DFT results

We ran PBEsol on Na$_2$PdS$_2$ (No. 36) and found that its E$_{form}$ is -0.86 eV atom⁻¹.
When a random alloy of CuGaTe0.5Se1.5 (I-42d) is calculated with r²SCAN+rVV10, the E$_{form}$ is -0.49 eV atom⁻¹.
When AgSb$_2$ (No. 164) is calculated with r²SCAN+rVV10, the E$_{form}$ is 0.12 eV atom⁻¹.
We ran r2SCAN on La4Nb4W5O27 (Cmmm) and found that its E$_{form}$ is -2.84 eV atom⁻¹.
When ZrNbGa (I4/mmm) is calculated with r2SCAN, the E$_{form}$ is -0.51 eV atom⁻¹.
We ran r²SCAN+rVV10 on Ta$_2$NbSe$_2$S$_4$ (No. 156) and found that its E$_{form}$ is -1.12 eV atom⁻¹.
When Mn5Si3-type Y$_5$Si$_3$ is calculated with B3LYP, the E$_{form}$ is -0.76 eV atom⁻¹.
When MgO (Fm-3m) is calculated with r²SCANh, the E$_{form}$ is -2.99 eV atom⁻¹. In experiments on it, the formation enthalpy is -601.6 kJ/mol, or -3.118 eV/atom (298 K, microcrystal).
When LaFeO$_3$ perovskite (No. 62) is calculated with HSE06+D3, the E$_{form}$ is -2.81 eV atom⁻¹. When LaFeO3 (Pnma) is measured, the formation enthalpy is -1374 kJ/mol, or -2.848 eV/atom (298 K).
We ran r²SCANh on ZnGaPS (No. 160) and found that its E$_{form}$ is -0.76 eV atom⁻¹.
We ran LDA on Nb$_2$W$_3$TiC$_6$ (No. 99) (remark: doubtful: it includes the strain energy of another functional's geometry) and found that its E$_{form}$ is -0.33 eV atom⁻¹.
When Fe$_3$Co (No. 129) is calculated with HSE06 (remark: doubtful: it includes the strain energy of another functional's geometry), the E$_{form}$ is -0.22 eV atom⁻¹.
We ran r2SCAN on NaAg3O2 (Ibam) and found that its E$_{form}$ is -0.57 eV atom⁻¹.
When BaLaZn$_{10}$ (No. 47) is calculated with r2SCAN, the E$_{form}$ is -0.27 eV atom⁻¹.
We ran r2SCAN on YbAl3CmO7 (Cmm2) and found that its E$_{form}$ is -3.35 eV atom⁻¹.
We ran r2SCAN on Fe2Pt3Ag (P4/mmm) and found that its E$_{form}$ is -0.25 eV atom⁻¹.